compound; space group; system; experiment; method; V/N [Å³ per atom]
tetragonal SnCGe2; P-4m2; -; -; DFT (PBEsol); 19
tetragonal PtF4; I4_1md; +1.5% uniaxial strain along [110]; unstrained PtF4 (Fdd2): volume = 12.71 Å³/atom (293 K, diffraction); BLYP; 14
Mg5ZnSe3Te3; P3m1; +1.5% biaxial strain in the (11-20) plane; -; PET-MAD-S 1.6 (machine-learned potential); 30
monoclinic Ca2MnRhO6; P2_1/m; -; -; r2SCAN+U; 11
tetragonal Tl2PdF5; P4/mmm; -; -; r2SCAN meta-GGA; 19
triclinic C5H9NO6S; P-1; -; volume = 10.08 Å³/atom (295 K, diffraction); HSE06+D3; 10
hexagonal Nb3Sb2S6; P6_3/mcm; -; -; r2SCAN meta-GGA; 22
tetragonal PbLa2Te4; I-42d; -; -; optB86b-vdW; 32